First-principles data

DFT-r2SCAN predicts that ScPd<sub>3</sub>Sn [Cmcm] has a theoretical energy band gap of 0.0 eV.

DFT-HSE06 predicts that Mg<sub>3</sub>MnTe<sub>4</sub> [I-42m] has a theoretical energy band gap of 3.2 eV.

DFT-HSE06 predicts that rock-salt TmP (remark: 4f levels left out) has a theoretical energy band gap of 0.0 eV.

WC predicts that hexagonal Al<sub>4</sub>SiC<sub>4</sub> (+2% uniaxial strain along [0001]) has a theoretical energy band gap of 1.0 eV. When unstrained Al4SiC4 (hexagonal wurtzite-type Al4SiC4, P63mc) is measured, the band gap is 2.5 eV (phase modulated spectroscopic ellipsometry).

DFT-r2SCAN predicts that ZrNbFe2 [Fm-3m] has a theoretical energy band gap of 0.0 eV.

DFT-r2SCAN gives Ag<sub>2</sub>Au<sub>8</sub>Ge [P4/mmm] a theoretical energy band gap of 0.0 eV.

HISS+SOC predicts that Pb<sub>4</sub>S<sub>2</sub>SeTe [P4mm] (+4.5% uniaxial strain along [100], other dimensions held) (remark: doubtful: the gap is so narrow that the bands may be crossed or inverted) has a theoretical energy band gap of 0.1 eV.

DFT-HSE06 gives Y<sub>2</sub>FePtC [P4/mmm] a theoretical energy band gap of 0.0 eV.

DFT-HSE06 predicts that Ba<sub>2</sub>UN<sub>3</sub> [Cmme] has a theoretical energy band gap of 0.6 eV.

DFT-HSE06 predicts that baddeleyite TiO<sub>2</sub> has a theoretical energy band gap of 3.8 eV. Measurements on TiO2 (anatase, I41/amd) find a band gap of 3.21 eV (indirect).

DFT-PBEsol predicts that Ca<sub>2</sub>Au<sub>4</sub>Zn<sub>3</sub>Ga [P-4m2] (-3% uniaxial strain along [110]) has a theoretical energy band gap of 0.0 eV.

r2SCAN+D4 predicts that rutile CrO2 [P42/mnm] has a theoretical energy band gap of 0.0 eV.

evGW@r2SCAN gives ZrMoWO<sub>8</sub> [Cm] (at 6 GPa) a theoretical energy band gap of 5.4 eV.

DFT-HSE06 gives SiAs [Cmc2<sub>1</sub>] a theoretical energy band gap of 1.9 eV. As measured, SiAs (C2/m) has a band gap of 1.45 eV (powder, diffuse reflectance).

DFT-HSE06 gives InSbSeS<sub>2</sub> [Pnma] a theoretical energy band gap of 2.0 eV.

DFT-HSE06 gives K<sub>2</sub>Na<sub>2</sub>Tc<sub>2</sub>O<sub>3</sub>(PO<sub>4</sub>)<sub>2</sub> [R32] a theoretical energy band gap of 3.0 eV.